{"formula": "Rb2TaPo3O12", "sg": "R-3m", "xc": "DFT-r2SCAN", "Rb 4p orbital occupancy per atom": 6.0, "centroid of the occupied Rb 4p PDOS (EF = 0) [eV]": -9.94, "Ta 5d orbital occupancy per atom": 2.3, "centroid of the occupied Ta 5d PDOS (EF = 0) [eV]": -4.46, "Po 6p orbital occupancy per atom": 1.3, "centroid of the occupied Po 6p PDOS (EF = 0) [eV]": -5.87}
{"formula": "orthorhombic WO3", "sg": "Pbcn", "case": "antimony-on-tungsten substitution", "xc": "r2SCAN with HSE06 band edges", "emission FWHM at 300 K for electron capture in charge state 0 [eV]": 0.68}
{"formula": "monoclinic V6O13", "sg": "Cm", "xc": "DFT-HSE06", "calculated spin-resolved band gap (one channel) [eV]": 3.67}
{"formula": "trigonal WMo2Te4Se2", "sg": "P3m1", "xc": "r2SCAN+rVV10 shifted to the HSE06 gap", "RI (long-wavelength limit)": 3.78, "electronic part of the relative permittivity (εel)": 14.3, "optical constant n at 589 nm": 4.91, "static electronic birefringence": 0.861, "birefringence Δn at 589 nm": 1.540, "photon energy at which the direct absorption coefficient reaches 1 μm⁻¹ [eV]": 1.37}
{"formula": "Ba2CdIn2O6", "sg": "C2/m", "xc": "HISS", "wavenumber of the lowest-lying optical phonon at the Brillouin zone centre (negative if imaginary) [cm^-1]": -102.8}
{"formula": "tetragonal Rb2Mg2BiSb", "sg": "P4mm", "xc": "r2SCAN+rVV10", "calculated direct gap Eg^dir [eV]": 1.32, "calculated electronic band gap Eg with SOC included [eV]": 0.86}
{"formula": "LaBiSe", "sg": "P4/nmm", "xc": "r2SCAN+rVV10", "DOS at EF [per eV per atom]": 0.057}
{"formula": "Ba3PtAu2Sb3", "sg": "R32", "xc": "DFT-HSE06", "wavenumber of the lowest-lying optical phonon at the Brillouin zone centre (negative if imaginary) [cm^-1]": 49.53}
{"formula": "alpha-Ga2O3", "sg": "R-3c", "case": "-2.4% biaxial strain parallel to (10-10)", "xc": "DFT-r2SCAN", "volume per atom [Å³ per atom]": 9.4, "measured": "unstrained Ga2O3 (C2/m): volume 10.44 Å³/atom (273 K, diffraction)"}
{"formula": "α-MnMoO4-type CrVO4", "xc": "r2SCAN+U", "specific heat at constant volume at 298 K [J g⁻¹ K⁻¹]": 0.634}
{"formula": "HfPtNiAl", "sg": "F-43m", "xc": "SevenNet-l3i5 (machine-learned potential)", "volume per atom [Å³ per atom]": 15.6}
{"formula": "C7H7CaNO6", "sg": "C2/c", "xc": "r2SCAN+rVV10", "K/μ": 2.22, "longitudinal sound velocity [km s⁻¹]": 4.73, "vt [km s⁻¹]": 2.51, "average acoustic velocity [km s⁻¹]": 2.80, "Debye temp. [K]": 386, "theoretical minimum κL [W/(m·K)]": 1.2}